Computed values

* NaClF$_{6}$ in R$\bar{3}$: DFT-HSE06 (remark: doubtful: two programs disagree under PBEsol) lattice parameter a 7.550 Å
* Zn$_{4}$MgO$_{5}$ in R3m, $\mathrm{Cl_{O}}$ (site 2 of 5), 1 of 20 replaced: DFT-r2SCAN lattice parameter a 3.261 Å, unit-cell parameter c 39.99 Å, mean distance between the dopant and its 4 nearest neighbours 2.364 Å, relative change in mean atomic volume 3.471 %
* Ga$_{3}$In$_{2}$P$_{3}$Sb$_{2}$ in Cm: DFT-r2SCAN lattice parameter a 7.217 Å, b-axis lattice constant 4.167 Å, unit-cell parameter c 17.34 Å
* Fr2AgCl6 in Fm-3m, at 1.5 GPa: DFT-r2SCAN lattice parameter a 10.10 Å, ρ 4.944 g cm⁻³, average nearest-neighbor distance ⟨d$_{NN}$⟩ 2.685 Å, distance from chlorine to the closest atom in its first coordination shell 2.431 Å, d$_{max}$ from Cl to its first coordination shell 2.431 Å, volumetric strain -8.397 %
* BiSbSTe$_{2}$ in Cm, -2% uniaxial deformation along [010]: r2SCAN+D3(BJ) lattice parameter a 20.42 Å, b-axis lattice constant 4.116 Å, unit-cell parameter c 7.335 Å, ρ 6.698 g cm⁻³, average nearest-neighbor distance ⟨d$_{NN}$⟩ 2.885 Å, distance from tellurium to the closest atom in its first coordination shell 2.918 Å
* Pt3TeSSe4 in P3m1: r2SCAN+D3(BJ) lattice parameter a 3.754 Å, unit-cell parameter c 15.61 Å, ρ 9.248 g cm⁻³, average nearest-neighbor distance ⟨d$_{NN}$⟩ 2.519 Å, distance from sulfur to the closest atom in its first coordination shell 2.473 Å, d$_{max}$ from S to its first coordination shell 2.473 Å
* WMnSr$_{2}$O$_{6}$ in P2$_{1}$/c: DFT-HSE06 (remark: not the ground state) lattice parameter a 5.667 Å, b-axis lattice constant 5.691 Å, unit-cell parameter c 9.803 Å, ρ 6.558 g cm⁻³, average nearest-neighbor distance ⟨d$_{NN}$⟩ 2.059 Å, lattice parameter β (conventional cell) 125.2 degrees [measured: a = 5.68, b = 5.672 Å (295 K, neutron powder diffraction, on the paper's own axes); WMnSr2O6 (cubic, (NH4)3FeF6 type, Fm-3m): density 6.59 g/cm³ (calculated from lattice constant)]
* Zr$_{3}$HfSb$_{2}$P$_{2}$ in P3m1: DFT-r2SCAN lattice parameter a 3.836 Å, unit-cell parameter c 13.25 Å
* Sc4PAsSb2 in P2/m: DFT-r2SCAN lattice parameter a 6.850 Å, b-axis lattice constant 3.957 Å, unit-cell parameter c 7.008 Å, ρ 4.894 g cm⁻³, average nearest-neighbor distance ⟨d$_{NN}$⟩ 2.767 Å, lattice parameter β (conventional cell) 109.0 degrees
* Hf3Co2Ni2Si5 in Pmm2: DFT-r2SCAN lattice parameter a 3.962 Å, b-axis lattice constant 8.061 Å, unit-cell parameter c 5.723 Å
* Al$_{7}$InAs$_{7}$P in Cm, +3% isotropic strain within the (100) plane: DFT-r2SCAN lattice parameter a 13.21 Å, b-axis lattice constant 4.150 Å, unit-cell parameter c 14.38 Å, ρ 3.680 g cm⁻³, average nearest-neighbor distance ⟨d$_{NN}$⟩ 2.465 Å, distance from phosphorus to the closest atom in its first coordination shell 2.435 Å
* ZrRb$_{2}$F$_{6}$ in P$\bar{3}$m1: DFT-r2SCAN lattice parameter a 6.127 Å, unit-cell parameter c 4.768 Å [measured: a = 6.16, c = 4.82 Å (diffraction)]
* Tl-2212 (Tl$_{2}$Cu$_{2}$CaBa$_{2}$O$_{8}$), pressure: 8 GPa: DFT-r2SCAN lattice parameter a 3.769 Å, unit-cell parameter c 29.09 Å, ρ 7.864 g cm⁻³, average nearest-neighbor distance ⟨d$_{NN}$⟩ 2.084 Å, distance from calcium to the closest atom in its first coordination shell 2.419 Å, d$_{max}$ from Ca to its first coordination shell 2.419 Å [measured: Tl2Cu2CaBa2O8 (2212, I4/mmm) at ambient pressure: density 7.46 g/cm³ (theoretical density of ideal crystal); Tl2Cu2CaBa2O8 (Tl-2212, I4/mmm): a = 3.85 Å (single crystal, self-flux grown, nominal oxygen content)]
* Al$_{5}$CuNi$_{2}$Ti$_{2}$ in P4/mbm: DFT-r2SCAN lattice parameter a 8.695 Å, unit-cell parameter c 3.752 Å, ρ 4.818 g cm⁻³, average nearest-neighbor distance ⟨d$_{NN}$⟩ 2.460 Å, minimum nearest-neighbour distance 2.354 Å
* RuMnTiSi in F$\bar{4}$3m: DFT-PBEsol lattice parameter a 5.837 Å
* AlAgBaH$_{6}$ in F$\bar{4}$3m, $\mathrm{Ga_{Al}}$, 1 of 4 replaced: DFT-PBEsol lattice parameter a 7.661 Å, mean distance between the dopant and its 6 nearest neighbours 1.822 Å, relative change in mean atomic volume -0.199 %
* B2 RhSc: vdW-DF-cx lattice parameter a 3.189 Å [measured: a = 3.206 Å (experimental lattice constant quoted from earlier work)]
* C$_{3}$H$_{7}$NO$_{2}$ in P$\bar{1}$: r2SCAN+D3(BJ) lattice parameter a 5.002 Å, b-axis lattice constant 6.824 Å, unit-cell parameter c 7.229 Å, ρ 1.282 g cm⁻³, average nearest-neighbor distance ⟨d$_{NN}$⟩ 1.114 Å
* SnGe in C2/m: DFT-r2SCAN lattice parameter a 14.30 Å, b-axis lattice constant 4.334 Å, unit-cell parameter c 7.517 Å, ρ 5.535 g cm⁻³, average nearest-neighbor distance ⟨d$_{NN}$⟩ 2.562 Å, lattice parameter β (conventional cell) 99.69 degrees
* ScY$_{3}$O$_{6}$ in R$\bar{3}$: DFT-r2SCAN lattice parameter a 9.451 Å, unit-cell parameter c 10.97 Å, ρ 4.787 g cm⁻³, average nearest-neighbor distance ⟨d$_{NN}$⟩ 2.154 Å
* Co$_{8}$HfMg$_{3}$ in P3m1: DFT-PBEsol lattice parameter a 4.754 Å, unit-cell parameter c 7.788 Å, ρ 7.876 g cm⁻³, average nearest-neighbor distance ⟨d$_{NN}$⟩ 2.480 Å
* corundum-type V$_{2}$O$_{3}$, $\mathrm{Mn_{V}}$, x_Mn = 25%: DFT-r2SCAN lattice parameter a 5.036 Å, unit-cell parameter c 13.79 Å, mean distance between the dopant and its 6 nearest neighbours 2.124 Å, relative change in mean atomic volume 0.917 %
* SnGaF5 in C2/c, Bi substituting for Sn, 16.7% Bi: DFT-PBEsol (remark: doubtful: the cells may differ in a second way, such as a distortion that only some of them made, so their differences needn't come from the stated change) lattice parameter a 9.038 Å, b-axis lattice constant 6.784 Å, unit-cell parameter c 7.736 Å, mean distance between the dopant and its 4 nearest neighbours 2.304 Å, relative change in mean atomic volume 4.444 %
* ZnLaCa in I4mm: DFT-r2SCAN lattice parameter a 3.663 Å, unit-cell parameter c 13.70 Å, ρ 4.415 g cm⁻³, average nearest-neighbor distance ⟨d$_{NN}$⟩ 3.168 Å, minimum nearest-neighbour distance 3.162 Å